Computed values

| Crystal | Space group | System | experiment | Theory | Formation energy [eV/atom] |
|---|---|---|---|---|---|
| KMnO4V | No. 63 | - | - | r²SCAN+U | -2.26 |
| A15 Mo3Si | Pm-3n | - | formation enthalpy = -0.3244 eV/atom (single crystal, 298 K) | GGA-PBE | -0.32 |
| KNaLaTaO5 | P4/nmm | - | - | r²SCAN | -3.00 |
| silver(I) selenide | No. 142 | spin-restricted | Ag2Se (P212121): formation enthalpy = -42.72 kJ/mol (powder, 298.15 K, EMF of solid-state galvanic cells) | r²SCAN | -0.09 |
| Ag5Al2Fe3S10 | No. 21 | - | - | r²SCAN | -0.61 |
| NiZnSi | F-43m | - | - | r²SCAN | -0.21 |
| AgBiF4 | No. 123 | - | - | r²SCAN | -2.12 |
| AuFNa6Te2 | No. 225 | - | - | GGA-PBE | -1.03 |
| Li2SbTe9 | No. 164 | - | - | r²SCAN+rVV10 | -0.28 |
| Mg4O5V | No. 87 | - | - | r²SCAN | -2.81 |
| Y2NiPtO6 | P21/c | - | - | GGA-PBE | -2.10 |
| Ge2Pd6Si | No. 174 | - | - | GGA-PBE | -0.57 |
| LaSn2 | Cmmm | - | - | r²SCAN | -0.71 |
| Be2Cu3Zn | No. 164 | - | - | DFT-LDA | -0.08 |
| LaMgPd | No. 189 | - | - | GGA-PBEsol | -0.62 |
| Br8PdPt | No. 82 | - | - | r²SCAN+rVV10 | -0.30 |
| Sr3CuRu2O9 | C2/c | - | - | HSE | -1.82 |
| H3LiNi2 | No. 164 | - | - | r²SCAN | -0.15 |
| WMoCuAl5 | P4/mmm | - | - | MACE-MPA-0 (machine-learned potential) | -0.20 |
| TlFeO2 | I-42d | - | - | r²SCAN | -1.32 |
| I6LiRb2Rh | No. 225 | - | - | r²SCAN | -1.03 |
| AcCdInO4 | No. 14 | - | - | r²SCAN | -2.28 |
| ClN3Ta2 | No. 12 | - | - | r²SCAN | -1.25 |
| CoMoPd6 | No. 194 | - | - | r²SCAN | -0.02 |
| Ba2HfSnO6 | P4/mmm | - | - | HSE | -2.87 |
| sodium lanthanum disulfide | No. 227 | - | - | r²SCAN | -2.13 |
| AlFNaO4P | No. 15 | - | - | r²SCAN | -2.96 |
| CuRbS | No. 63 | - | - | r²SCAN+rVV10 | -0.81 |
| AgAuTe | No. 63 | - | - | r²SCAN+D4 | -0.04 |
| Ir4GeSi3 | Pm | - | - | r²SCAN | -0.62 |
| BiNaSTe | No. 160 | - | - | vdW-DF3-opt2 | -0.66 |
| CsIr2Si2 | No. 70 | - | - | r²SCAN | -0.40 |